Computed values

L10 CoPt | DFT-PBEsol | net magnetic moment: 1.09 μB per atom [observed: net moment = 1.2 μB/atom]
intermetallic Er$_{2}$RuIr$_{3}$ (P6$_{3}$/mmc) | DFT (r2SCAN) (remark: 4f moments left out) | net magnetic moment: 0.00 μB per atom
barium osmium oxide Ba$_{2}$OsO$_{6}$ (Fm$\bar{3}$m) | DFT (r2SCAN) | net magnetic moment: 0.00 μB per atom
intermetallic CaEuRh$_{2}$In$_{4}$ (Amm2) | DFT (r2SCAN) | net magnetic moment: 0.00 μB per atom
Sr$_{3}$CaMnTi$_{3}$O$_{12}$ (Pma2) | r2SCAN+U | net magnetic moment: 0.00 μB per atom
intermetallic Zr$_{3}$TaPd$_{12}$ (P4/mmm) | DFT (r2SCAN) | net magnetic moment: 0.04 μB per atom
lithium nickel oxide Li$_{2}$Ni$_{23}$O$_{24}$ (P2/m) | r2SCAN+U | net magnetic moment: 0.00 μB per atom
yttrium telluride Y$_{2}$Te (C2/m) | r2SCAN+rVV10 | net magnetic moment: 0.00 μB per atom
Mn7NiN2 (P4/mmm), on the lattice of Mn7PdN2 | BEEF-vdW (remark: doubtful) | net magnetic moment: 0.71 μB per atom
spinel Ni$_{2}$GeO$_{4}$ | MS-B86bl | net magnetic moment: 0.57 μB per atom
barium chromium oxide Ba$_{3}$CrO$_{6}$ (Cmc2$_{1}$) | DFT (r2SCAN) | net magnetic moment: 0.00 μB per atom
silver cadmium indium sulfide AgCd$_{2}$InS$_{4}$ (Pmn2$_{1}$) | r2SCAN+rVV10 | net magnetic moment: 0.00 μB per atom
Tl$_{2}$SnAs$_{2}$Se$_{6}$ (P$\bar{3}$) | r2SCAN+rVV10 | net magnetic moment: 0.00 μB per atom
indium niobium oxide InNb$_{3}$O$_{6}$ (Cmcm) | DFT (r2SCAN) | net magnetic moment: 0.00 μB per atom
silver tungsten chloride Ag$_{3}$WCl$_{8}$ (C222) | r2SCAN+U+rVV10 | net magnetic moment: 0.08 μB per atom
RaMoF6 (R-3m), +1% biaxial strain in the (11-20) plane | r2SCANh | net magnetic moment: 0.25 μB per atom